Simulation summary

Ba₂Ti₆O₁₃ (space group C2/m, #12); r²SCAN+U; field gradient Vzz (Ba) 10.1 ×10²¹ V/m²; field gradient's asymmetry (Ba) 0.59; quadrupole coupling size (Ba) 57.6 MHz; highest NQR line (Ba) 30.4 MHz
Au4Al3 (space group I4/mmm); GGA-PBEsol; lowest optical phonon at the zone centre (negative if imaginary) 40.58 cm⁻¹
cubic double perovskite Sr₂MnWO₆ (space group Fm3̄m, #225); r²SCAN+U; Neel temperature 14 K; mean field temperature 25 K; Curie Weiss temperature -81 K; magnon bandwidth 5.5 meV; fastest magnon speed 3.9 km/s; slowest magnon speed 1.7 km/s; vs measured: Néel temperature = 10 K (cubic, (NH4)3FeF6 type); Sr2MnWO6 (P21/c): Curie-Weiss temperature = -71 K
KSr₂PuO₅ (space group Immm, #71); r²SCAN shifted to the HSE06 gap; onset of direct absorption at 1 per μm 3.31 eV; calculated onset above band gap 0.46 eV; onset of direct absorption at 10 per μm 5.25 eV; direct absorption at 589 nm 0.00 per μm; efficiency of an ideal solar cell 0.5 μm thick by direct absorption 1.4 %
amorphous Ge35Sb35Se30; r²SCAN with HSE06's shift (remark: a learned potential made the glass); refractive index at 1550 nm 4.767
K₂Pt(CN)₄I₂ (space group P2₁/c, #14); r²SCAN; gap slope with pressure -95.8 meV/GPa; calculated gap slope with log volume 1.12 eV; calculated least direct gap slope with log volume 1.09 eV; hydrostatic bulk modulus 11.7 GPa
La₂Au₂Al₃ (space group C2/m, #12); r²SCAN; states at Fermi level with spin-orbit coupling 0.57 per eV per atom
C2H6MnO6 (space group P21/c); r²SCAN+U+rVV10; energy above hull 89 meV/atom; density 2.07 g/cm³
CrNbSe₅(001) surface (space group P2₁/m, #11), a half-occupied layer of Se termination above NbSe; r²SCAN+rVV10; moment within spheres of topmost atoms (Cr) 2.84 μB
CaAgSiGe₂ (space group I4mm, #107); PET-OMat-S (machine-learned potential) (remark: without LO-TO splitting); highest zone-center phonon 333 cm⁻¹
K4Sr(CN2)3 (space group Im-3m); r²SCAN; field gradient's asymmetry (C) 0.00; field gradient Vzz (N) 1.73 ×10²¹ V/m²; field gradient's asymmetry (N) 0.00; quadrupole coupling size (N) 0.853 MHz; highest NQR line (N) 0.640 MHz
P42/mnm Bi2MgO6(110) on Fd-3m Ge(110); r²SCAN+rVV10; work of separation 3.29 J/m²; shortest distance across 1.73 Å; interface dipole 2.51 eV